{"formula": "ordered NaI0.8Br0.2", "sg": "#139", "xc": "r2SCAN+rVV10", "volume [Å³/atom]": 31}
{"formula": "Li4FeN2", "sg": "Immm", "xc": "PBEsol", "remark": "doubtful: this method may have relaxed the cell to another structure than the given one", "volume [Å³/atom]": 12}
{"formula": "La5Au", "sg": "#123", "xc": "SevenNet-l3i5 (machine-learned potential)", "volume [Å³/atom]": 34}
{"formula": "HfCrMn", "sg": "#74", "xc": "r²SCAN", "volume [Å³/atom]": 16}
{"formula": "PtSBr2", "sg": "#2", "xc": "r2SCAN+rVV10", "volume [Å³/atom]": 25}
{"formula": "Na2ThPuTe4", "sg": "#10", "xc": "r2SCAN+rVV10", "volume [Å³/atom]": 33}
{"formula": "BaGe2", "sg": "#65", "xc": "PET-OMAD-S (machine-learned potential)", "volume [Å³/atom]": 27, "lab value": "BaGe2 (I41/amd): volume = 27.93 Å³/atom (diffraction)"}
{"formula": "Li4CrF6", "sg": "#14", "xc": "r2SCAN+U", "volume [Å³/atom]": 10}
{"formula": "Cs3Cu2SnBr9", "sg": "P-3m1", "xc": "r2SCAN+rVV10", "volume [Å³/atom]": 30}
{"formula": "Tc3Mn3Sn2", "sg": "#38", "xc": "r²SCAN", "volume [Å³/atom]": 16}
{"formula": "AlSb", "sg": "F-43m", "case": "+2.4% biaxial strain in the (110) plane", "xc": "WC", "volume [Å³/atom]": 31, "lab value": "unstrained AlSb (F-43m): volume = 28.86 Å³/atom (diffraction)"}
{"formula": "BaGe2Te4", "sg": "#87", "xc": "r2SCAN+rVV10", "volume [Å³/atom]": 35}
{"formula": "ordered Mn2Se2.5S0.5", "sg": "#12", "xc": "r²SCAN", "volume [Å³/atom]": 21}
{"formula": "Y2Co2In", "sg": "#65", "xc": "r²SCAN", "volume [Å³/atom]": 21}
{"formula": "Zr4SnC2", "sg": "Cmcm", "xc": "r²SCAN", "volume [Å³/atom]": 17}
{"formula": "Ga4N2PAs", "sg": "#121", "xc": "SG4", "volume [Å³/atom]": 16}
{"formula": "VNi2Ir8", "sg": "C2/m", "xc": "r²SCAN", "volume [Å³/atom]": 13}
{"formula": "LaHfP2", "sg": "#166", "xc": "PET-MAD-S 1.6 (machine-learned potential)", "volume [Å³/atom]": 22}
{"formula": "NiV11O18", "sg": "#1", "xc": "r²SCAN", "volume [Å³/atom]": 10}
{"formula": "stannite Cu2ZnGeS4", "sg": "I-42m", "case": "+2.4% uniaxial strain along [001]", "xc": "HISS", "volume [Å³/atom]": 19}
{"formula": "YLu2Au3", "sg": "#123", "xc": "optB88-vdW", "volume [Å³/atom]": 22}
{"formula": "defect chalcopyrite ZnIn2Te4", "xc": "LDA", "volume [Å³/atom]": 32}
{"formula": "Sr2AlNbO6", "sg": "#123", "case": "+2% [001] uniaxial strain", "xc": "HSE06", "volume [Å³/atom]": 12}
{"formula": "V4NiPd", "sg": "#10", "xc": "SevenNet-0 (machine-learned potential)", "volume [Å³/atom]": 14}
{"formula": "Mn4OsIr2Ga", "sg": "#139", "xc": "r²SCAN", "volume [Å³/atom]": 14}
{"formula": "Li2Ag2SeS", "sg": "Pm", "xc": "PET-OMAD-S (machine-learned potential)", "volume [Å³/atom]": 18}
{"formula": "Li4MnWO6", "sg": "#5", "xc": "r2SCAN+U", "volume [Å³/atom]": 9}
{"formula": "Sc8GaSn2", "sg": "#12", "xc": "r²SCAN", "volume [Å³/atom]": 23}
{"formula": "TiTaNb2", "sg": "#216", "xc": "r2SCAN+SOC", "volume [Å³/atom]": 18}
{"formula": "CeCuSi", "sg": "#194", "xc": "r²SCAN", "volume [Å³/atom]": 20, "lab value": "volume = 20.44 Å³/atom (diffraction)"}
{"formula": "Ta2Zn4N", "sg": "#174", "xc": "PBEsol", "volume [Å³/atom]": 14}
{"formula": "HfRh5", "sg": "#65", "xc": "PBEsol", "volume [Å³/atom]": 14}